First-principles data

At the HSE06 level, BeMnAlBO₆ (C2) shows a volume of 7.9 Å3/atom.
At the PBEsol level, AgHI₂ (I4/mcm) shows a volume of 24.4 Å3/atom.
According to r²SCAN, Co₃RhSi₂ (P3̄m1) has a volume of 11.4 Å3/atom.
According to r2SCAN+rVV10, KAm2Cl6 (P-31m) has a volume of 32.2 Å3/atom.
According to r²SCAN, ruthenium monophosphide (RuP) (P1̄) has a volume of 13.5 Å3/atom.
At the r²SCAN level, Sn₂GeTe₃ (Immm) shows a volume of 30.4 Å3/atom.
At the r2SCAN+U level, LiMnPO₄·H₂O (Pna2₁) shows a volume of 11.3 Å3/atom.
According to r2SCAN+SOC, Pt (Fm-3m) has a volume of 15.3 Å3/atom. Experiment gives Pt (Fm-3m) a volume of 15.09 Å³/atom (diffraction).
According to r²SCAN, SrYCuS₃ (Pnma) has a volume of 21.8 Å3/atom.
At the PBEsol level, Y₃GaO₆ (Cmc2₁) (+1% biaxial strain in the (001) plane) shows a volume of 13.2 Å3/atom.
According to r²SCAN, Sc₃Zr₂Mo₄C₉ (R3̄m) has a volume of 11.4 Å3/atom.
At the r2SCAN+rVV10 level, Tl₂UGeTe₄ (P2/m) shows a volume of 33.4 Å3/atom.